Calculated properties

Compound & Symmetry & System & Method & Remark & ε$_s$ & measured \\
\hline
Cs1 F6 Li1 Ti1 & P312 & - & PBEsol & - & 6.9 & - \\
ordered Cs$_{0.25}$Rb$_{0.75}$HSe & P1 & -2% strain applied along the [100] axis & r²SCAN & - & 5.8 & - \\
Ba2 Co1 O4 & P2$_1$/c & - & r²SCAN+U and HSE06 & - & 17.1 & - \\
Rb2PdH6 & Fm-3m & - & LDA & - & 5.6 & - \\
Bi1 Rh1 Zr1 & F$\bar{4}$3m & - & r²SCAN & - & 24.2 & - \\
strontium aluminate & Pnma & at 5 GPa & PBEsol & - & 11.6 & - \\
sodium tungstate & Fd$\bar{3}$m & - & PBE0 & - & 6.1 & static permittivity = 5.6 (ceramic, microwave frequency) \\
As1 Ga3 S3 & Cm & - & r²SCAN & - & 10.1 & - \\
chromium nitride & P6$_3$/mmc & - & r²SCAN and PBEsol+U & - & 30.4 & CrN (Fm-3m): static permittivity = 53 \\
Be2 Cd3 S1 Se4 & Imm2 & - & r²SCAN & - & 9.4 & - \\
rock-salt sodium iodide & - & - & HSE06 & - & 7.9 & static permittivity = 7.28 (NaCl type) \\
Dy3BeCrS7 & P63 & - & r²SCAN and HSE06 & - & 14.9 & - \\
Fe4 O11 Sr4 & Cmmm & - & r²SCAN+U and PBEsol+U & - & 32.0 & - \\
ordered Hf$_{0.75}$Zr$_{0.25}$S$_2$ & R$\bar{3}$m & - & r²SCAN and r²SCAN+rVV10 & - & 26.6 & - \\
Ca1 Mn2 Sb2 & P$\bar{3}$m1 & - & r²SCAN+rVV10 and HSE06 & - & 13.8 & - \\
CuFe2InSe4 & I-42m & - & r²SCAN+U, with PBEsol+U's ε∞ & - & 12.2 & - \\
magnesium aluminate & Cmcm & +1% strain applied along the [001] axis & r²SCAN & - & 14.1 & unstrained MgAl2O4 (spinel, Fd-3m): static permittivity = 8 (298 K, at 1 MHz) \\
Cr1 H2 O10 P3 & P2$_1$/c & - & r²SCAN+U and HSE06 & - & 4.9 & - \\
ordered Ba$_{0.5}$Sr$_{1.5}$MgAs$_2$ & Cm & -0.75% strain applied along the [001] axis & r²SCAN & - & 14.6 & - \\
CaCO3 & P321 & - & r²SCAN & - & 8.5 & CaCO3 (calcite, R-3c): static permittivity = 8.2 \\
Li2Ca2BrCl5 & P1 & - & r²SCAN & - & 8.7 & - \\
Al4 B1 Sb5 & Cm & - & PBEsol & doubtful & 14.3 & - \\
Hg1 Na2 S2 Se2 Sn1 & C2 & - & r²SCAN & - & 10.6 & - \\
Mg6 Mn1 Ni1 O8 & P4/mmm & - & r²SCAN+U and HSE06 & - & 11.2 & - \\
Pt4Ge4TeS3 & R3 & - & PBEsol & doubtful & 28.5 & - \\
lanthanum fluorocarbonate & P$\bar{6}$2m & - & r²SCAN & - & 13.0 & - \\
CsC4O3SF9 & P21 & - & r²SCAN and r²SCAN+rVV10 & - & 3.0 & - \\
MgZn2Te3 & Cc & - & r²SCAN and r²SCAN+rVV10 & - & 9.2 & - \\
As4 Cd1 Ga4 Se1 & R3m & - & r²SCAN & - & 13.4 & - \\
Cu1 Li1 O4 Sr2 & P4/mmm & - & PBEsol & doubtful & 14.8 & - \\
Ge2 Hf2 Ni1 Pt1 & P$\bar{4}$m2 & - & PBEsol & doubtful & 22.2 & - \\
MgSc2S4 & Fd-3m & +1.5% uniaxial strain along [001] & PBEsol & - & 15.8 & - \\